Calculated properties

We ran an estimate of Ce³⁺'s light (PBEsol ΔSCF and a learned potential's force constants) on CaAl2O4 (Pnma) and found that its estimated Stokes shift of the Ce³⁺ emission is 0.30 eV and its estimated FWHM of each of the two Ce³⁺ emission bands at room temperature is 231 meV.
When Gd3Si2O6Cl5 (C2/m) is calculated with an estimate of Ce³⁺'s light (r2SCAN+U ΔSCF and a learned potential's force constants), the estimated Stokes shift of the Ce³⁺ emission is 0.20 eV and the estimated FWHM of each of the two Ce³⁺ emission bands at room temperature is 183 meV.